Compound & Space group & Case & Method & Remark & Result & observed \\
\hline
rock-salt cesium chloride & No. 225 & - & r2SCAN+rVV10 & - & E above hull 39 meV per atom; atomization energy per atom 3.35 eV atom⁻¹; ρ_calc 3.37 g/cm3 & density = 3.23 g/cm³ (halite type, high-temperature phase); CsCl (Pm-3m): cohesive energy = 151.3 kcal/mol \\
Cr(NH3)3Br3 & No. 2 & - & r2SCAN+U+rVV10 & - & average volume per atom 12 A^3/atom & volume = 12.55 Å³/atom (293 K, diffraction) \\
CaIr2O5 & No. 55 & - & r2SCAN meta-GGA & the magnetic order is undecided & maximum local magnetic moment 0.26 μ_B; magnetization 0.00 T; abs((N_↑ − N_↓)/(N_↑ + N_↓)) at EF 0.00 %; energy of the lowest non-ferromagnetic order relative to the ferromagnetic state 0.0 meV per magnetic atom & - \\
MgZnSi2P4 & No. 82 & - & HSE06 hybrid DFT & - & calculated band gap 2.0 eV & - \\
SrAgInSn2 & I-4m2 & - & r2SCAN meta-GGA & - & calculated band gap 0.0 eV & - \\
C22H30FeO4 & P-1 & - & r2SCAN+rVV10 & - & mean Bader atomic volume of iron 10.3 Å3; mean Bader atomic volume of hydrogen 6.6 Å3; mean Bader atomic volume of carbon 8.9 Å3; mean Bader atomic volume of oxygen 15.9 Å3 & - \\
Sc5RuAu4 & No. 123 & - & r2SCAN meta-GGA & - & average volume per atom 19 A^3/atom & - \\
CeInTe2 & No. 166 & - & r2SCAN+rVV10 & - & E above hull 57 meV per atom; atomization energy per atom 4.14 eV atom⁻¹; ρ_calc 5.91 g/cm3; ΔEf with SOC -1.131 eV atom⁻¹ & - \\
WTa2S2Te4 & P3m1 & - & r2SCAN meta-GGA & doubtful: it includes the strain energy of another functional's geometry & ΔHf -0.4 eV atom⁻¹ & - \\
YBi2O4Cl & No. 123 & - & r2SCAN+rVV10 & - & average volume per atom 16 A^3/atom & volume = 16.46 Å³/atom (diffraction) \\
Sr3Lu2O6(101) surface & No. 139 & O termination above Lu, from the bulk band edges & r2SCAN meta-GGA & - & surface IP 4.2 eV & - \\
K4ZnAs2 & No. 166 & - & r2SCAN and r2SCAN+rVV10 & - & total (electronic + ionic) dielectric constant 8 & - \\